MgPd4Ga3 (R3) by r2SCAN -> distance to the convex hull 13 meV per atom, cohesive energy (E_coh) 4.00 eV atom⁻¹, electronic density of states at the Fermi level N(E_F) 0.40 per eV per atom, bare electronic specific heat coefficient γ 7.60 mJ/(mol K²), ρ_calc 9.12 g cm⁻³
Sr5Sn2Bi2 (Cmce) by r²SCAN+rVV10 -> distance to the convex hull 48 meV per atom, cohesive energy (E_coh) 3.35 eV atom⁻¹, electronic density of states at the Fermi level N(E_F) 0.18 per eV per atom, bare electronic specific heat coefficient γ 3.69 mJ/(mol K²), ρ_calc 5.47 g cm⁻³, energy of formation including the spin-orbit interaction -0.937 eV atom⁻¹
TiSn3O8 (C222) by PET-OMAD-S (machine-learned potential) -> mean linear thermal expansivity at 300 K 1.765 ppm/K, thermodynamic Grüneisen parameter γ_th at 300 K 0.349, isobaric heat capacity C_p at T = 300 K 227.3 J/(mol K), 298.15 K entropy 228.0 J/(mol K)
AgAu2Nb (P4/mmm) by PBEsol+DMFT -> Sommerfeld constant 6.436 mJ/(mol K²)
PdLa3N (Pnma) by r2SCAN -> distance to the convex hull 0.0 meV per atom, cohesive energy (E_coh) 5.11 eV atom⁻¹, electronic density of states at the Fermi level N(E_F) 0.86 per eV per atom, bare electronic specific heat coefficient γ 10.15 mJ/(mol K²), ρ_calc 7.16 g cm⁻³
Ga9Pd2Y3 (Immm) by r2SCAN -> distance to the convex hull 0.0 meV per atom, cohesive energy (E_coh) 4.01 eV atom⁻¹, electronic density of states at the Fermi level N(E_F) 0.19 per eV per atom, bare electronic specific heat coefficient γ 6.4 mJ/(mol K²), ρ_calc 7.31 g cm⁻³
HgRb6O2 (P-31m) by r²SCAN+rVV10 -> distance to the convex hull 54 meV per atom, cohesive energy (E_coh) 2.02 eV atom⁻¹, electronic density of states at the Fermi level N(E_F) 0.43 per eV per atom, bare electronic specific heat coefficient γ 9.09 mJ/(mol K²), ρ_calc 3.37 g cm⁻³, energy of formation including the spin-orbit interaction -0.757 eV atom⁻¹
Pt8CoMn2 (C2/m) by r2SCAN -> distance to the convex hull 78 meV per atom, cohesive energy (E_coh) 5.49 eV atom⁻¹, electronic density of states at the Fermi level N(E_F) 0.72 per eV per atom, bare electronic specific heat coefficient γ 18.6 mJ/(mol K²), ρ_calc 17.61 g cm⁻³, energy of formation including the spin-orbit interaction -0.320 eV atom⁻¹
VFeCsSe3 (P2_1/m) by r2SCAN -> distance to the convex hull 66 meV per atom, cohesive energy (E_coh) 3.90 eV atom⁻¹, electronic density of states at the Fermi level N(E_F) 0.22 per eV per atom, bare electronic specific heat coefficient γ 3.06 mJ/(mol K²), ρ_calc 5.01 g cm⁻³
Nd2O2S (P-3m1) by r2SCAN -> heat capacity at 50 K and constant volume 21.0 J/(mol K), heat capacity at 100 K and constant volume 54.5 J/(mol K), heat capacity at 200 K and constant volume 92.5 J/(mol K), heat capacity at 298 K and constant volume 107.5 J/(mol K), heat capacity at 600 K and constant volume 120.0 J/(mol K), heat capacity at 1000 K and constant volume 123.0 J/(mol K)
MnPtIr2 (Pmmm), same cell size and shape as Co2PtMn by PBEsol+DMFT -> Sommerfeld constant 11.580 mJ/(mol K²)
CoRhHfSc(1 1 0) (F-43m), 4.5 Å slab by PBEsol+DMFT -> Sommerfeld constant 11.776 mJ/(mol K²)
Fe2Sc2B2C (C2/m) by r2SCAN -> distance to the convex hull 134 meV per atom, cohesive energy (E_coh) 5.77 eV atom⁻¹, electronic density of states at the Fermi level N(E_F) 0.40 per eV per atom, bare electronic specific heat coefficient γ 6.51 mJ/(mol K²), ρ_calc 4.88 g cm⁻³
Ti3MgN (Pm-3m) by PBEsol -> softest optical mode frequency at q = 0 (negative if unstable) 205.2 cm-1, mean linear thermal expansivity at 300 K 6.838 ppm/K, thermodynamic Grüneisen parameter γ_th at 300 K 1.255, isobaric heat capacity C_p at T = 300 K 106.65 J/(mol K), 298.15 K entropy 109.75 J/(mol K)
ZnRh2Ge (Fm-3m) by PBEsol+DMFT -> Sommerfeld constant 4.108 mJ/(mol K²)
CrUC2 (Pnma) by r2SCAN -> distance to the convex hull 15 meV per atom, cohesive energy (E_coh) 6.25 eV atom⁻¹, electronic density of states at the Fermi level N(E_F) 0.42 per eV per atom, bare electronic specific heat coefficient γ 4.00 mJ/(mol K²), ρ_calc 11.12 g cm⁻³, energy of formation including the spin-orbit interaction -0.259 eV atom⁻¹
Ba3Sr2Mg (Cmmm) by r2SCAN -> distance to the convex hull 43 meV per atom, cohesive energy (E_coh) 1.90 eV atom⁻¹, electronic density of states at the Fermi level N(E_F) 0.91 per eV per atom, bare electronic specific heat coefficient γ 12.84 mJ/(mol K²), ρ_calc 3.09 g cm⁻³
YRh4Ga6 (P-6m2) by r2SCAN -> distance to the convex hull 98 meV per atom, cohesive energy (E_coh) 4.58 eV atom⁻¹, electronic density of states at the Fermi level N(E_F) 0.36 per eV per atom, bare electronic specific heat coefficient γ 9.3 mJ/(mol K²), ρ_calc 8.60 g cm⁻³
CaNiZnSi2 (I-4m2) by r2SCAN -> distance to the convex hull 31 meV per atom, cohesive energy (E_coh) 4.00 eV atom⁻¹, electronic density of states at the Fermi level N(E_F) 0.34 per eV per atom, bare electronic specific heat coefficient γ 4.05 mJ/(mol K²), ρ_calc 4.54 g cm⁻³
IrRuYbGe2 (I-4m2) by r2SCAN -> distance to the convex hull 0.0 meV per atom, cohesive energy (E_coh) 5.37 eV atom⁻¹, electronic density of states at the Fermi level N(E_F) 0.79 per eV per atom, bare electronic specific heat coefficient γ 9.35 mJ/(mol K²), ρ_calc 11.52 g cm⁻³, energy of formation including the spin-orbit interaction -0.730 eV atom⁻¹
Al4FeZr (Pmma) by r2SCAN -> distance to the convex hull 131 meV per atom, cohesive energy (E_coh) 4.45 eV atom⁻¹, electronic density of states at the Fermi level N(E_F) 0.34 per eV per atom, bare electronic specific heat coefficient γ 4.86 mJ/(mol K²), ρ_calc 4.46 g cm⁻³
Hg2Na (P6/mmm) by r2SCAN -> distance to the convex hull 0.0 meV per atom, cohesive energy (E_coh) 0.94 eV atom⁻¹, electronic density of states at the Fermi level N(E_F) 0.32 per eV per atom, bare electronic specific heat coefficient γ 2.28 mJ/(mol K²), ρ_calc 9.67 g cm⁻³, energy of formation including the spin-orbit interaction -0.296 eV atom⁻¹; vs experimental value: density 9.96 g/cm³ (modified AlB2 type, X-ray density from lattice parameters), formation enthalpy -75 kJ/mol (at room temperature)
CuAu3Al2 (Imma) by r2SCAN -> distance to the convex hull 57 meV per atom, cohesive energy (E_coh) 3.82 eV atom⁻¹, electronic density of states at the Fermi level N(E_F) 0.23 per eV per atom, bare electronic specific heat coefficient γ 3.24 mJ/(mol K²), ρ_calc 12.7 g cm⁻³, energy of formation including the spin-orbit interaction -0.281 eV atom⁻¹
Fe3MnSi4 (R3), double counting: fixed, bands: r2scan, kelvin: 600 by r²SCAN+DMFT at 600 K with a fixed double counting -> magnetic-ion character at the poorer band edge in DMFT, set to 0 if gapless or if a wide band determines the gap 0.00 %, electronic heat capacity coefficient by DMFT 17.6 mJ/(mol K²)